Computed values

r²SCAN predicts that GaLiO4V [C2] has a volume per atom of 10.1 Å3/atom.

r²SCAN gives BaAl2S4 [I422] (window: 120 400) a dominant Raman peak position (120–400 cm⁻¹ window) of 369 cm^-1, a scattering efficiency S of the strongest band at Raman shifts from 120 to 400 cm⁻¹ of 387.6 10⁻⁹ per cm and steradian, a total Raman dS/dΩ (non-LO modes, 120–400 cm⁻¹) of 685.0 10⁻⁹ per cm and steradian, a contribution of the strongest Raman mode between 120 and 400 cm⁻¹ to the total peak area above 50 cm⁻¹ (without longitudinal optical modes) of 54 % and a frequency of the highest optical mode at q = 0 neglecting LO–TO splitting of 516 cm^-1.

PBE0 predicts that β-LAH has a volume per atom of 8.8 Å3/atom. Experimentally, LiAlH4 (P21/c) has a volume of 11.47 Å³/atom (diffraction).

derived from G₀W₀@r²SCAN (with r²SCAN's spin-orbit coupling added) predicts that KGeSiH [P3m1] has a calculated G0W0+SOC band-gap mismatch relative to a target of 1.7 eV of 0.77 eV.

GFN1-xTB (tight binding) predicts that B3 aluminum monophosphide has a volume per atom of 21.5 Å3/atom.

PET-OMat-S (machine-learned potential) predicts that MgPb3Se4 [Pm-3m] has an elastic-constant Debye temperature TD of 208.2 K.

Tersoff (force field) predicts that zincite (zinc monoxide) (uniaxially strained by -0.8% along [1-100]) has an energy difference ΔE with respect to the unstrained lattice of 0.321 meV atom⁻¹ and a uniaxial stress σ (positive in tension) of -1.054 GPa.

r²SCAN predicts that GaPSi3 [Pmn21] has a CBM effective mass of 0.34 m₀.

PBEsol gives a neutral interstitial C atom in divanadium hydride [I41/amd] (24-atom cell, V-rich growth conditions) an energy of formation of -0.62 eV.

TPSS gives PtSi [Pmma] (remark: doubtful: it includes the strain energy of another functional's geometry) an enthalpy of formation of -0.25 eV/atom. Experiment gives PtSi (Pnma) a formation enthalpy of -120 kJ/mol (298.15 K).

r²SCAN+rVV10 gives thallium thiogallate [I4/mcm] a calculated band gap of 0.96 eV. In experiments on TlGaS2 (C2/c), the band gap is 2.45 eV (direct).

PBEsol predicts that ScHfN2 [R-3m] has a density of 9.28 g/cc and a density of states at the Fermi level of 0.22 per eV per atom.

HSE06 predicts that Ca2MgP2 [Cmc21] has a calculated smallest valence-to-conduction band separation at the same k-point of 2.35 eV.

MACE-MPA-0 (machine-learned potential) predicts that AlCuRh2 [Pmm2] has a lowest optical-branch frequency at the BZ center (negative for an imaginary mode) of 91.78 cm^-1.

r²SCAN+U gives CoF6Na [R-3m] a highest magnetic moment on any atom of 1.52 μ_B, a magnetization of 0.00 T and an energy of the lowest non-ferromagnetic order relative to the ferromagnetic state of -4 meV per magnetic atom.

PET-OMat-S (machine-learned potential) gives CrMnO4 [Cmmm] a lowest optical-branch frequency at the BZ center (negative for an imaginary mode) of 76.85 cm^-1.

PBEsol predicts that Bi3La [Pm-3m] (remark: doubtful) has an average vF of 8.177 10⁵ m/s.

r²SCAN predicts that KP4Pd3 [P6/mmm] has a density of 4.53 g/cc, a formation energy with respect to competing phases of 103 meV atom⁻¹, a cohesive energy per atom of 3.78 eV/atom and a density of states at the Fermi level of 0.35 per eV per atom.

r²SCAN+rVV10 gives BH6NaRb2 [P3m1] a magnetic moment per atom of 0.00 μB/atom.

an independent-particle absorption spectrum (r²SCAN+rVV10, shifted to HSE06's gap) predicts that PdSSe [P21] (gap: HSE06, wavelength: 2000, thickness: 500) has a calculated energy of the absorption threshold above the fundamental gap of 0.39 eV, a spread in the absorption edge across light polarizations of 0.46 eV, an abs. coeff. (2000 nm) of 0.00 per μm, a theoretical maximum solar cell efficiency for a film 500 nm thick of 20.2 %, a refractive index at 2000 nm of 3.38 and a Δn at 2000 nm of 0.938.

r²SCAN+rVV10 predicts that Cl2GeNa2Se [P21/m] has a volume per atom of 22.6 Å3/atom.

rVV10 gives a 2D form of FeMnP2Te6 [R3] (2 monolayers) an energy of cleavage of 0.45 J/m2.

PBE gives I2NbSe2 [P-1] an enthalpy of formation of -0.59 eV/atom.

r²SCAN predicts that GeRuU [Pnma] has a density of 12.09 g/cc, a formation energy with respect to competing phases of 15 meV atom⁻¹, a cohesive energy per atom of 5.75 eV/atom and a density of states at the Fermi level of 0.72 per eV per atom.